Computed values

When Sn3HgSbAs [P21/m, monoclinic] is calculated with r²SCAN+rVV10, the V/N is 26.4 Å3/atom. We ran DFT (r2SCAN) on Ge3O5 [P21/c, monoclinic] and found that its V/N is 11.0 Å3/atom. When Sc2GaF9 [P-3m1] (-1.2% uniaxial strain along [0001]) is calculated with PET-MAD-S 1.6+D3(BJ) (machine-learned potential), the V/N is 15.2 Å3/atom. When MnNi3S4 [P-43m, cubic] is calculated with DFT (r2SCAN), the V/N is 16.9 Å3/atom. When Sr2Ca2Sb2Te [I4/mmm] is calculated with TPSSh, the V/N is 39.1 Å3/atom. When CuRhCoGe [F-43m, cubic] is calculated with DFT (r2SCAN), the V/N is 12.5 Å3/atom. We ran DFT (r2SCAN) on Nb2HfO7 [Pa-3, cubic] (at 6 GPa) and found that its V/N is 15.6 Å3/atom. When NaCNS [Pbcm, orthorhombic] is calculated with DFT (LDA), the V/N is 16.0 Å3/atom. Experimentally, NaCNS (Pnma) has a volume of 19.36 Å³/atom (diffraction). When Ni2CuZn4 [I4/mmm] is calculated with DFT (PBEsol), the V/N is 13.0 Å3/atom. When Sn3Li4O8 [R-3m, rhombohedral] is calculated with hybrid DFT (HSE06), the V/N is 11.3 Å3/atom. We ran r²SCAN+rVV10 on VBaP [P4/nmm, tetragonal] and found that its V/N is 26.7 Å3/atom. When TiPtMo [Cmmm, orthorhombic] is calculated with HISS+SOC, the V/N is 15.2 Å3/atom. When MgLiKTe2 [I-4m2, tetragonal] is calculated with optB86b-vdW, the V/N is 30.4 Å3/atom. When Sr3Co2TiO9 [C2] is calculated with r²SCAN+U, the V/N is 11.6 Å3/atom. We ran DFT (r2SCAN) on Au4PtPd4 [I4/mmm, tetragonal] and found that its V/N is 16.1 Å3/atom. When Rh3CrO6 [R-3, rhombohedral] is calculated with DFT (r2SCAN), the V/N is 10.4 Å3/atom. When Zr3MgN [Pmmm, orthorhombic] (-2.4% biaxial strain in the (100) plane) is calculated with DFT (PBEsol), the V/N is 17.9 Å3/atom. We ran N12 on Tl6ScCa [P4/mmm, tetragonal] and found that its V/N is 26.2 Å3/atom. When Ni3SnTe4 [P-3m1] is calculated with r²SCAN+rVV10, the V/N is 21.4 Å3/atom. We ran DFT (PBE) on B11 AuTi and found that its V/N is 17.1 Å3/atom. Measurements on AuTi (Pm-3m) find a volume of 17.23 Å³/atom (diffraction). We ran r²SCAN+rVV10 on SnBaAsO [P63mc, hexagonal] and found that its V/N is 26.2 Å3/atom. When C2H4N2Te2 [P21/c] is calculated with HSE06+D3, the V/N is 16.5 Å3/atom. We ran DFT (PBEsol) on AgBaSb [P63/mmc, hexagonal] and found that its V/N is 30.3 Å3/atom. In the lab, it shows a volume of 30.99 Å³/atom (diffraction). We ran hybrid DFT (HSE06) on vaterite-type YBO3 [C2/c, monoclinic] and found that its V/N is 10.8 Å3/atom. In the lab, YBO3 (Cmcm) shows a volume of 10.89 Å³/atom (diffraction). When Nb3Se2Te4 [P3m1, trigonal] (at 2 GPa) is calculated with r²SCAN+rVV10+SOC, the V/N is 24.9 Å3/atom. When Ga4Al3As7 [R3] (at 4 GPa) is calculated with SOGGA, the V/N is 21.5 Å3/atom. We ran DFT (r2SCAN) on Fe2GaGe [P4/mmm] and found that its V/N is 13.3 Å3/atom. We ran DFT (r2SCAN) on CdNbTi2C2 [P63/mmc, hexagonal] and found that its V/N is 13.7 Å3/atom. We ran DFT (PBEsol) on Zn2AgMg [I-4m2, tetragonal] and found that its V/N is 15.8 Å3/atom. We ran DFT (r2SCAN) on orthorhombic Fe3B [Pnma] and found that its V/N is 9.9 Å3/atom. When CuGaSeTe [Cc] is calculated with PET-OMat-S (machine-learned potential), the V/N is 25.3 Å3/atom. We ran DFT (r2SCAN) on Al9Zn2Ca3 [Immm, orthorhombic] and found that its V/N is 19.7 Å3/atom.